1. tetragonal IrCu$_{7}$ [P4/mmm]: DFT (LDA) average volume per atom 11.4 A^3/atom
2. monoclinic BiCuIO$_{6}$ [C2/c]: DFT (r2SCAN) average volume per atom 13.0 A^3/atom
3. trigonal ordered Ga$_{0.5}$Al$_{0.5}$Sb$_{0.625}$As$_{0.375}$ [P3m1]: DFT (r2SCAN) average volume per atom 26.7 A^3/atom
4. orthorhombic MoCoAs [Pnma]: DFT (r2SCAN) average volume per atom 13.3 A^3/atom
5. monoclinic Co$_{4}$Pt$_{3}$Mn$_{2}$ [C2/m], under biaxial strain of -2.4% in the (001) plane: DFT-PBEsol average volume per atom 12.2 A^3/atom
6. tetragonal TaRu$_{2}$Al$_{2}$ [I4/mmm]: DFT (r2SCAN) average volume per atom 14.5 A^3/atom
7. MnNi4Al2Ge [R-3m]: DFT (r2SCAN) average volume per atom 11.9 A^3/atom
8. tetragonal Ca$_{2}$TiO$_{4}$ [P4$_{1}$22], [001] axis strained uniaxially by +1.5%: DFT-PBEsol average volume per atom 13.4 A^3/atom
9. monoclinic Sc$_{3}$GaAl$_{2}$N$_{6}$ [Cm]: DFT (r2SCAN) average volume per atom 12.2 A^3/atom
10. monoclinic PdGeS$_{4}$ [P2/m], at p = 8 GPa: r²SCAN+rVV10 average volume per atom 17.0 A^3/atom
11. cubic Li$_{4}$V$_{4}$Os$_{4}$SnPb$_{3}$ [P$\bar{4}$3m]: DFT (r2SCAN) average volume per atom 15.3 A^3/atom
12. orthorhombic Hf$_{3}$IrN [Cmcm]: DFT (r2SCAN) average volume per atom 16.2 A^3/atom
13. Y5Sn2Si2 [Cmce]: DFT (r2SCAN) average volume per atom 26.1 A^3/atom
14. Sc6ZnSe2 [P-62m]: DFT-PBEsol average volume per atom 19.5 A^3/atom
15. rocksalt strontium sulphide [Fm$\bar{3}$m], [111] axis strained uniaxially by -0.8%: DFT (r2SCAN) average volume per atom 27.5 A^3/atom [measured: unstrained SrS (Fm-3m): volume = 27.27 Å³/atom (diffraction)]
16. tetragonal HfIrAg$_{2}$ [P4/mmm]: rev-vdW-DF2 average volume per atom 17.1 A^3/atom
17. Mg3Cu2Zn [Cmmm]: PET-OMAD-S (machine-learned potential) average volume per atom 15.6 A^3/atom
18. orthorhombic Sc$_{2}$Co$_{3}$Ga$_{5}$ [Ibam]: DFT (r2SCAN) average volume per atom 14.9 A^3/atom
19. orthorhombic V$_{2}$Pt [Cmcm]: DFT (r2SCAN) average volume per atom 14.1 A^3/atom
20. rhombohedral Zr$_{8}$B$_{5}$AsN$_{4}$ [R$\bar{3}$m]: DFT (r2SCAN) average volume per atom 12.4 A^3/atom
21. orthorhombic La$_{2}$PtAg$_{3}$ [Pmm2]: hybrid DFT (HSE06) average volume per atom 24.6 A^3/atom
22. monoclinic Ni$_{2}$MnSe$_{4}$ [C2/m]: DFT (r2SCAN) average volume per atom 18.3 A^3/atom
23. orthorhombic TiTa$_{4}$B$_{10}$ [Cmmm]: DFT (r2SCAN) average volume per atom 9.0 A^3/atom
24. cuprostibite (dicopper antimonide): DFT (r2SCAN) average volume per atom 16.2 A^3/atom [measured: volume = 16.28 Å³/atom (diffraction)]